Table 4. Ionization potential of some elements
Element	IE (eV)
astatine	9.32
radon	10.75